CrTaO₄ [No. 13]
functional: r2SCAN+U
46 component of the elastic stiffness tensor in Voigt notation: 19.7 GPa

Rb4La3CeSe8 [R-3m]
functional: r2SCAN+rVV10
11 component of the elastic stiffness tensor in Voigt notation: 70.8 GPa
12 component of the elastic stiffness tensor in Voigt notation: 20.9 GPa
13 component of the elastic stiffness tensor in Voigt notation: 22.9 GPa
33 component of the elastic stiffness tensor in Voigt notation: 55.4 GPa
44 component of the elastic stiffness tensor in Voigt notation: 22.8 GPa
14 component of the elastic stiffness tensor in Voigt notation: -9.1 GPa

Ca₃Mg₇Zn₄ [No. 12]
functional: r2SCAN
46 component of the elastic stiffness tensor in Voigt notation: 2.3 GPa

CaMg₂Sb₂ [No. 164]
functional: r2SCAN+rVV10
11 component of the elastic stiffness tensor in Voigt notation: 88.5 GPa
12 component of the elastic stiffness tensor in Voigt notation: 30.1 GPa
13 component of the elastic stiffness tensor in Voigt notation: 22.6 GPa
33 component of the elastic stiffness tensor in Voigt notation: 76.4 GPa
44 component of the elastic stiffness tensor in Voigt notation: 31.8 GPa
14 component of the elastic stiffness tensor in Voigt notation: 3.7 GPa

CoVO₄ [No. 12]
functional: r2SCAN+U
44 component of the elastic stiffness tensor in Voigt notation: 65.3 GPa
55 component of the elastic stiffness tensor in Voigt notation: 76.0 GPa
66 component of the elastic stiffness tensor in Voigt notation: 73.0 GPa
15 component of the elastic stiffness tensor in Voigt notation: -0.3 GPa
25 component of the elastic stiffness tensor in Voigt notation: -5.9 GPa
35 component of the elastic stiffness tensor in Voigt notation: 10.5 GPa

Na₂ZnB₆O₁₁ [No. 15]
functional: r2SCAN
11 component of the elastic stiffness tensor in Voigt notation: 90.9 GPa
12 component of the elastic stiffness tensor in Voigt notation: 55.3 GPa
13 component of the elastic stiffness tensor in Voigt notation: 27.0 GPa
22 component of the elastic stiffness tensor in Voigt notation: 93.8 GPa
23 component of the elastic stiffness tensor in Voigt notation: 29.3 GPa
33 component of the elastic stiffness tensor in Voigt notation: 164 GPa

Zr₆RuAl₂ [No. 189]
functional: r2SCAN
11 component of the elastic stiffness tensor in Voigt notation: 183 GPa
12 component of the elastic stiffness tensor in Voigt notation: 82.1 GPa
13 component of the elastic stiffness tensor in Voigt notation: 73.0 GPa
33 component of the elastic stiffness tensor in Voigt notation: 175 GPa
44 component of the elastic stiffness tensor in Voigt notation: 54.3 GPa

cubic ZrN
functional: r2SCAN
11 component of the elastic stiffness tensor in Voigt notation: 555 GPa
12 component of the elastic stiffness tensor in Voigt notation: 119 GPa
44 component of the elastic stiffness tensor in Voigt notation: 125 GPa
experiment: C11 = 471 GPa (295 K, neutron scattering), C12 = 88 GPa (rock salt), C44 = 138 GPa (rock salt)

MnMoTeO6 [P21212]
functional: r2SCAN+U+rVV10
44 component of the elastic stiffness tensor in Voigt notation: 17.7 GPa
55 component of the elastic stiffness tensor in Voigt notation: 23.8 GPa
66 component of the elastic stiffness tensor in Voigt notation: 48.1 GPa

BaMg₃Pt₂ [No. 12]
functional: r2SCAN
11 component of the elastic stiffness tensor in Voigt notation: 100 GPa
12 component of the elastic stiffness tensor in Voigt notation: 45.1 GPa
13 component of the elastic stiffness tensor in Voigt notation: 40.1 GPa
22 component of the elastic stiffness tensor in Voigt notation: 89.2 GPa
23 component of the elastic stiffness tensor in Voigt notation: 44.3 GPa
33 component of the elastic stiffness tensor in Voigt notation: 83.7 GPa

La₃CTe [No. 11]
functional: r2SCAN+rVV10
11 component of the elastic stiffness tensor in Voigt notation: 90.0 GPa
12 component of the elastic stiffness tensor in Voigt notation: 50.2 GPa
13 component of the elastic stiffness tensor in Voigt notation: 32.9 GPa
22 component of the elastic stiffness tensor in Voigt notation: 106 GPa
23 component of the elastic stiffness tensor in Voigt notation: 24.2 GPa
33 component of the elastic stiffness tensor in Voigt notation: 80.0 GPa

Mn3Ga2O8 [C2/m]
functional: r2SCAN+U
46 component of the elastic stiffness tensor in Voigt notation: -12.3 GPa

CuAu3 [P4/mmm]
functional: r2SCAN
11 component of the elastic stiffness tensor in Voigt notation: 190 GPa
12 component of the elastic stiffness tensor in Voigt notation: 135 GPa
13 component of the elastic stiffness tensor in Voigt notation: 147 GPa
33 component of the elastic stiffness tensor in Voigt notation: 160 GPa
44 component of the elastic stiffness tensor in Voigt notation: 34.7 GPa
66 component of the elastic stiffness tensor in Voigt notation: 24.4 GPa

davidlloydite (Zn₃(AsO₄)₂·4H₂O)
functional: r2SCAN
45 component of the elastic stiffness tensor in Voigt notation: 0.9 GPa
46 component of the elastic stiffness tensor in Voigt notation: 2.5 GPa
56 component of the elastic stiffness tensor in Voigt notation: -0.9 GPa

Zr2Pd2In [P4/mbm]
functional: r2SCAN
11 component of the elastic stiffness tensor in Voigt notation: 201 GPa
12 component of the elastic stiffness tensor in Voigt notation: 114 GPa
13 component of the elastic stiffness tensor in Voigt notation: 105 GPa
33 component of the elastic stiffness tensor in Voigt notation: 201 GPa
44 component of the elastic stiffness tensor in Voigt notation: 55.8 GPa
66 component of the elastic stiffness tensor in Voigt notation: 59.9 GPa

Ca₂Rh₄Sn₃Ge [No. 115]
functional: r2SCAN
11 component of the elastic stiffness tensor in Voigt notation: 132 GPa
12 component of the elastic stiffness tensor in Voigt notation: 90.4 GPa
13 component of the elastic stiffness tensor in Voigt notation: 99.7 GPa
33 component of the elastic stiffness tensor in Voigt notation: 143 GPa
44 component of the elastic stiffness tensor in Voigt notation: 24.8 GPa
66 component of the elastic stiffness tensor in Voigt notation: 34.8 GPa